Computed values

Calculations on NdMn6Sn6 in Immm with DFT-r2SCAN yield a volume of 19.9 Å³/atom.

With DFT-r2SCAN, we obtain for Ta2VMo3 in P4/mmm a volume of 15.9 Å³/atom.

Calculations on B2 LaIn with DFT-r2SCAN yield a volume of 31.0 Å³/atom.

Calculations on Ba1 O8 Si1 V2 in #147 with DFT-r2SCAN yield a volume of 13.8 Å³/atom.

With DFT-PBEsol, we obtain for Ir2 Pd3 Ru1 Zn6 in #65 a volume of 13.5 Å³/atom.

With PET-OMat-S (machine-learned potential), we obtain for C1 N2 Nb2 Zr1 in #44 a volume of 11.6 Å³/atom.

Calculations on Al4 N3 Sb1 in #156 (under 3 GPa) with r2SCAN+SOC yield a volume of 13.9 Å³/atom.

Calculations on Au1 Ni2 W1 in #123 with r2SCAN+rVV10 yield a volume of 13.4 Å³/atom.

Calculations on HoOCl in P4/nmm with DFT-r2SCAN yield a volume of 16.5 Å³/atom. In the lab, HoOCl (P4/nmm) shows a volume of 16.68 Å³/atom (diffraction).

With DFT-PBEsol, we obtain for Mg1 Se2 Zn1 in #115 (2:2 superlattice) a volume of 24.2 Å³/atom.

With DFT-HSE06, we obtain for Mo1 Ta1 W5 in #42 ((001)-plane biaxial strain: -3%) a volume of 15.5 Å³/atom.

Calculations on SrY(BO3)2 in R-3 with DFT-r2SCAN yield a volume of 13.3 Å³/atom.

Calculations on Au1 O6 Se2 Sr1 in #15 with DFT-r2SCAN yield a volume of 16.6 Å³/atom.

Calculations on Cu2 Ga8 Pd1 in #12 with DFT-r2SCAN yield a volume of 16.2 Å³/atom.

With r2SCAN+rVV10, we obtain for Sc1 Te4 Ti2 in #12 a volume of 26.2 Å³/atom.

With PET-OMat-S (machine-learned potential), we obtain for Ni2In-type strontium difluoride (under 3 GPa) a volume of 14.1 Å³/atom. Measurements on SrF2 (Fm-3m) at ambient pressure find a volume of 16.26 Å³/atom (diffraction).

Calculations on Cu2 Si1 Te4 Zn1 in #82 with DFT-r2SCAN yield a volume of 26.6 Å³/atom.

Calculations on AlSbO3 in R-3 with r2SCAN+rVV10 yield a volume of 13.9 Å³/atom.

With DFT-r2SCAN, we obtain for Pb2 S3 Te1 Zn2 in #38 (under 1 GPa) a volume of 27.2 Å³/atom.

With DFT-r2SCAN, we obtain for Fe2 Ga1 Zr2 in #12 a volume of 15.9 Å³/atom.

Calculations on Bi1 Ni1 Sb1 in #31 with DFT-r2SCAN yield a volume of 22.5 Å³/atom.

Calculations on Cd1 Cs1 Gd1 Se3 in #63 with revPBE yield a volume of 35.2 Å³/atom. When it is measured, the volume is 31.48 Å³/atom (153 K, diffraction).

Calculations on Ba2 Mg1 Pt1 in #160 with r2SCAN+rVV10 yield a volume of 39.1 Å³/atom.

With DFT-PBE, we obtain for TiOCl in Pmmn a volume of 18.8 Å³/atom. When TiOCl (Pmmn) is measured, the volume is 17.06 Å³/atom (diffraction).